First-principles data

* RbPrMn$_{4}$P$_{4}$ (space group P4/mmm): r2SCAN (remark: 4f moments left out) total magnetic moment per atom 0.00 μ_B/atom
* Na$_{2}$B$_{2}$O$_{4}$(OH)$_{4}$·6H$_{2}$O (space group P-1), holes in the valence band: HSE06 + spin-orbit coupling (remark: The holes are so heavy that they may hop rather than move in bands, which the calculation assumes) peak τ-scaled power factor σS²/τ at 300 K 3.8 ×10¹⁰ W/(m K² s), peak τ-scaled power factor σS²/τ at 600 K 2.5 ×10¹⁰ W/(m K² s), peak τ-scaled power factor σS²/τ at 900 K 2.0 ×10¹⁰ W/(m K² s)
* C$_{7}$H$_{5}$BrN$_{2}$S (space group P-1): r²SCAN+rVV10 shifted to the HSE06 gap refractive index (589 nm, 24° from c) 1.66, refractive index n for 589 nm light polarised nearly normal to the b–c plane 1.87, n (λ = 589 nm, E at 19° to b) 2.02
* La$_{2}$Co$_{3}$As$_{4}$ (space group P-4m2): r²SCAN + spin-orbit coupling magnetization due to electron spin 0.06 T
* BaTi$_{2}$F$_{10}$ (space group C2/c), Ba self-interstitial: r²SCAN with HSE06 band edges (remark: further charges may be stable) (+2/+1) level relative to the valence band maximum 3.93 eV, (+2/+1) level's depth below the conduction band minimum 2.27 eV
* tetragonal Y$_{2}$Ge$_{2}$O$_{7}$: r2SCAN Raman shift of the strongest line 841 1/cm, strongest Raman peak area as % of total spectral area 22, Raman efficiency dS/dΩ of the most intense line 74 ×10⁻⁹ per cm per sr, summed Raman efficiency ΣS_i (all peaks) 330 ×10⁻⁹ per cm per sr, isotropic average of the electronic dielectric tensor 3.49
* antifluorite K$_{2}$O: PET-OMat (a learned potential that was trained on PBE), at its own relaxed structure and not DFT's average volume per atom 22.7 A^3/atom [measured: volume 22.22 Å³/atom (diffraction)]
* Y$_{3}$Mn$_{4}$Ge$_{4}$ (space group Immm): r2SCAN mean atoms-in-molecules (AIM) basin volume for Y 15.8 Å^3, mean atoms-in-molecules (AIM) basin volume for Mn 15.2 Å^3, mean atoms-in-molecules (AIM) basin volume for Ge 25.0 Å^3
* K3Mn2I2Cl5 (space group I4/mmm): r²SCAN+U+rVV10 total magnetic moment per atom 0.00 μ_B/atom
* RhNbO$_{4}$ (space group I4$_{1}$md): r2SCAN electron polaron coupling constant α 2.76, electron-polaron binding energy E$_{b}$ 149 meV, polaronic electron mass 5.7 m0, hole Fröhlich parameter α$_{h}$ 1.80, h⁺ polaron binding energy 96 meV, m* (hole polaron) 2.0 m0
* Cs4NaHf3H2F19 (space group P21/m): r²SCAN + spin-orbit coupling valence-band spin splitting 0.00 meV, k-linear spin-splitting coefficient of the valence band 0.00 eV Å, spin-splitting energy ΔE (CB) 0.00 meV, spin-splitting parameter α of the conduction band 0.00 eV Å
* Sc$_{2}$MoN$_{4}$ (space group P6$_{3}$/mmc): r2SCAN volumetric mass density 5.38 g/cm³, signed distance to the hull of all other phases (positive above) 333 meV/atom, cohesive energy of the solid 5.80 eV atom⁻¹, density of states at the Fermi level 0.24 per eV per atom
* BaCo$_{2}$SbF$_{8}$ (space group P-1): r²SCAN+U Ba 5d contribution to N(E$_{F}$) in states per eV per Ba atom 0.034, Co 3d contribution to N(E$_{F}$) in states per eV per Co atom 3.72, Sb 5s contribution to N(E$_{F}$) in states per eV per Sb atom 0.004, Sb 5p contribution to N(E$_{F}$) in states per eV per Sb atom 0.30, F 2p contribution to N(E$_{F}$) in states per eV per F atom 0.028
* Bi$_{3}$SeS$_{3}$ (space group P2$_{1}$/m): r²SCAN+rVV10, from the optical spectrum ħω_p (Drude) 4.00 eV
* Dy$_{2}$ZnS$_{4}$ (space group Pnma): r2SCAN rigidity modulus 30.1 GPa, E 79.2 GPa, Poisson's ratio 0.32, volumetric mass density 5.14 g/cm³, inverse volume compressibility 71.8 GPa, universal anisotropy factor A$_{U}$ 0.04
* (010)-oriented GaAl$_{2}$P$_{3}$ surface (space group Cmc2$_{1}$), 10.0 Å thick: SCAN calculated direct band gap 2.099 eV
* Mg$_{2}$Sn$_{3}$O$_{8}$ (space group P6$_{3}$mc), at T = 600 K: r2SCAN phonon thermal conductivity (κ$_{ph}$) 5.6 W m⁻¹ K⁻¹, phonon thermal conductivity of the isotopically pure crystal 5.6 W m⁻¹ K⁻¹, lattice thermal conductivity κ$_{L}$ for 100 nm grains 3.9 W m⁻¹ K⁻¹, lattice thermal diffusivity (D$_{lat}$) 1.8 mm²/s, isochoric heat capacity Cv 3.15 MJ/(m³ K), mode-heat-capacity-weighted average anharmonic linewidth as a percentage of frequency 2.9
* pyrope (Mg$_{3}$Al$_{2}$Si$_{3}$O$_{12}$), Si vacancy: r²SCAN with HSE06 band edges (remark: further charges may be stable) unpaired electron count at charge +2 0.00, unpaired electron count at charge +1 1, unpaired electron count at charge 0 0.00, unpaired electron count at charge -2 2, unpaired electron count at charge -3 1, unpaired electron count at charge -4 0.00
* TlHgAsS$_{3}$ (space group Cmce): r²SCAN+rVV10 ratio of bulk to shear moduli (K/G) 2.44, speed of longitudinal sound waves 2.63 km/s, transverse sound velocity 1.36 km/s, Debye sound velocity v$_{D}$ 1.52 km/s, Debye temperature 154 K, lower limit of lattice thermal conductivity 0.35 W m⁻¹ K⁻¹
* KLiCu$_{2}$Cl$_{4}$ (space group I222): r²SCAN+rVV10 E_above_hull 32 meV/atom, cohesive energy of the solid 3.40 eV atom⁻¹, volumetric mass density 2.90 g/cm³
* Sc2InGaO6 (space group P-3m1), -3% uniaxial strain along [0001], other dimensions held: HSE06 lowest optical-branch frequency at the BZ center (negative for an imaginary mode) 73.15 1/cm
* Sr$_{2}$YSbO$_{6}$ (space group P2$_{1}$/c), Y antisite on the Sr site: HSE06 (+1/−1) level relative to the valence band maximum 4.67 eV, (+1/−1) level's depth below the conduction band minimum 1.10 eV
* Pb$_{3}$CdS$_{2}$Se$_{2}$ (space group R3m): r2SCAN lowest optical-branch frequency at the BZ center (negative for an imaginary mode) 36.49 1/cm
* K$_{3}$Ca$_{2}$RhO$_{6}$ (space group C2/m): r2SCAN calculated bandgap 0.31 eV